Simulation summary

In experiments on GaYBa2Te5 (Cmc21), a = 4.441, b = 20.035, c = 14.053 Å (153 K, diffraction, on the paper's own axes). r2SCAN+D4 predicts that orthorhombic GaYBa₂Te₅ (Cmc2₁) has a lattice constant a of 4.472 Å, a lattice constant b of 20.263 Å and a lattice constant c of 14.198 Å.

DFT (r2SCAN) gives orthorhombic RhIrMo₂ (Pmm2) a lattice constant a of 2.747 Å, a lattice constant b of 4.419 Å and a lattice constant c of 4.813 Å.

DFT (r2SCAN) gives Sc2TiRh3 (P4/mmm) a lattice constant a of 3.139 Å, a lattice constant c of 9.783 Å, a density of 7.693 g/cm³, a mean distance to the nearest neighbour of 2.718 Å and a shortest distance between two atoms of 2.671 Å.

DFT (r2SCAN) gives hexagonal Zn₂Ca₂SiGe (P6̄m2) a lattice constant a of 4.227 Å and a lattice constant c of 8.269 Å.

DFT-PBEsol predicts that Cs2NaMnH6 (P-3m1) has a lattice constant a of 6.173 Å, a lattice constant c of 5.598 Å, a density of 3.144 g/cm³, a mean distance to the nearest neighbour of 2.003 Å, a shortest distance from Cs to its first shell of neighbours of 3.031 Å and a longest distance from Cs to its first shell of neighbours of 3.119 Å.

r2SCAN+rVV10 predicts that trigonal SnZrHfTe₆ (P3m1) (-0.8% biaxial strain in the (11-20) plane) has a lattice constant a of 4.008 Å, a lattice constant c of 20.18 Å, a density of 6.787 g/cm³, a mean distance to the nearest neighbour of 2.904 Å, a shortest distance from Zr to its first shell of neighbours of 2.906 Å and a longest distance from Zr to its first shell of neighbours of 2.916 Å.

DFT (r2SCAN) gives Bi substituting for Se (6-fold site) in BaScCuSe3 (Cmcm) (1 in 18) a lattice constant a of 4.070 Å, a lattice constant b of 14.01 Å, a lattice constant c of 10.31 Å, a mean distance from the doped site to its nearest neighbour of 2.602 Å and a change in volume per atom of 1.371 %.

DFT (r2SCAN) predicts that monoclinic Si₃C₂ (Cm) has a lattice constant a of 17.97 Å, a lattice constant b of 2.940 Å, a lattice constant c of 4.668 Å, a density of 3.018 g/cm³, a mean distance to the nearest neighbour of 1.854 Å and a β of the conventional cell of 104.9 °.

DFT (r2SCAN) gives cubic Al₂Pd (Fm3̄m) a lattice constant a of 5.902 Å, a density of 5.181 g/cm³, a mean distance to the nearest neighbour of 2.556 Å, a shortest distance from Al to its first shell of neighbours of 2.556 Å and a longest distance from Al to its first shell of neighbours of 2.556 Å.

Measurements on Kr (Fm-3m) find a = 5.721 Å (fcc, 80 K). Measurements on Kr (fcc, Fm-3m) find a density of 2.826 g/cm³ (solid). HSE06+D3 predicts that cubic Kr (Fm3̄m) has a lattice constant a of 6.021 Å, a density of 2.550 g/cm³, a mean distance to the nearest neighbour of 4.258 Å, a shortest distance from Kr to its first shell of neighbours of 4.258 Å and a longest distance from Kr to its first shell of neighbours of 4.258 Å.

Experiment gives Cu2La (P6/mmm) a = 4.346, c = 3.82 Å (300 K, powder X-ray diffraction). r2SCAN+D4 gives hexagonal Cu₂La (P6/mmm) a lattice constant a of 4.287 Å and a lattice constant c of 3.836 Å.

Experimentally, C10H8 (P21/c) has a = 5.708, b = 9.068, c = 14.421 Å (single crystal, 173 K, single-crystal X-ray diffraction, on the paper's own axes). HSE06+D3 gives C10H8 (P21/c) (at 1 GPa) a lattice constant a of 7.643 Å, a lattice constant b of 5.798 Å, a lattice constant c of 7.869 Å, a density of 1.338 g/cm³, a mean distance to the nearest neighbour of 1.119 Å and a shortest distance from H to its first shell of neighbours of 1.082 Å.

DFT (r2SCAN) gives MgZnO2 (R3m) a lattice constant a of 3.225 Å, a lattice constant c of 31.50 Å, a density of 4.272 g/cm³ and a mean distance to the nearest neighbour of 1.969 Å.

DFT (r2SCAN) gives an Al atom occupying a Hg lattice site (Al_Hg) (site 1 of 2) in monoclinic ZrHg₃Se₂Br₆ (P2₁/c) (16.7% Al) a lattice constant a of 6.928 Å, a lattice constant b of 7.434 Å, a lattice constant c of 13.95 Å, a mean distance from the doped site to its 2 nearest neighbours of 2.525 Å and a change in volume per atom of -3.968 %.

In the lab, Fe4Bi2O9 (Pbam) shows a = 7.905, b = 8.428, c = 6.005 Å (diffraction, on the paper's own axes). RPBE gives orthorhombic Fe₄Bi₂O₉ (Pbam) a lattice constant a of 8.198 Å, a lattice constant b of 8.703 Å and a lattice constant c of 6.136 Å.

DFT (r2SCAN) predicts that rhombohedral NbZrO₄ (R3̄m) (+2% uniaxial strain along [0001]) has a lattice constant a of 3.537 Å, a lattice constant c of 17.74 Å, a density of 6.432 g/cm³, a mean distance to the nearest neighbour of 2.171 Å, a shortest distance from O to its first shell of neighbours of 2.161 Å and a longest distance from O to its first shell of neighbours of 2.516 Å.

DFT (r2SCAN) gives rhombohedral Cu₃LaS₃ (R3̄) a lattice constant a of 6.752 Å and a lattice constant c of 20.02 Å.

DFT (r2SCAN) predicts that a Ta atom occupying a vanadium lattice site (Ta_V) (site 4 of 5) in orthorhombic AuV₁₂Si₃ (Pmmm) (1 in 24) has a lattice constant a of 4.745 Å, a lattice constant b of 4.748 Å, a lattice constant c of 9.449 Å, a mean distance from the doped site to its 14 nearest neighbours of 2.786 Å and a change in volume per atom of 1.232 %.

DFT (r2SCAN) predicts that orthorhombic Al₃TaTi₂ (Cmmm) has a lattice constant a of 3.987 Å, a lattice constant b of 11.93 Å, a lattice constant c of 4.077 Å, a density of 6.127 g/cm³, a mean distance to the nearest neighbour of 2.808 Å and a shortest distance between two atoms of 2.800 Å.

Experimentally, AlNi (Pm-3m) has a = 2.88 Å. DFT (r2SCAN) predicts that B2 AlNi has a lattice constant a of 2.864 Å.

DFT (r2SCAN) predicts that an Au atom occupying a Pt lattice site (Au_Pt) (9-fold site) in monoclinic Pt₃BaAs (C2/c) (1 in 18) has a lattice constant a of 6.415 Å, a lattice constant b of 10.79 Å, a lattice constant c of 5.930 Å, a mean distance from the doped site to its nearest neighbour of 2.635 Å and a change in volume per atom of 0.744 %.

DFT (r2SCAN) gives ZnHgSeTe (P3m1) (-3% biaxial strain in the (001) plane) a lattice constant a of 4.192 Å, a lattice constant c of 14.61 Å, a density of 7.057 g/cm³, a mean distance to the nearest neighbour of 2.564 Å, a shortest distance from Se to its first shell of neighbours of 2.443 Å and a longest distance from Se to its first shell of neighbours of 2.657 Å.

Experiment gives PtS2 (P-3m1) a = 3.543, c = 5.039 Å (Cd(OH)2 type, 293 K, X-ray powder diffraction). PBE0 gives 1T-PtS₂ (remark: it relaxed far from the starting structure) a lattice constant a of 3.525 Å and a lattice constant c of 6.496 Å.

DFT (r2SCAN) predicts that Hf4GePN2 (P-6m2) has a lattice constant a of 3.319 Å and a lattice constant c of 12.50 Å.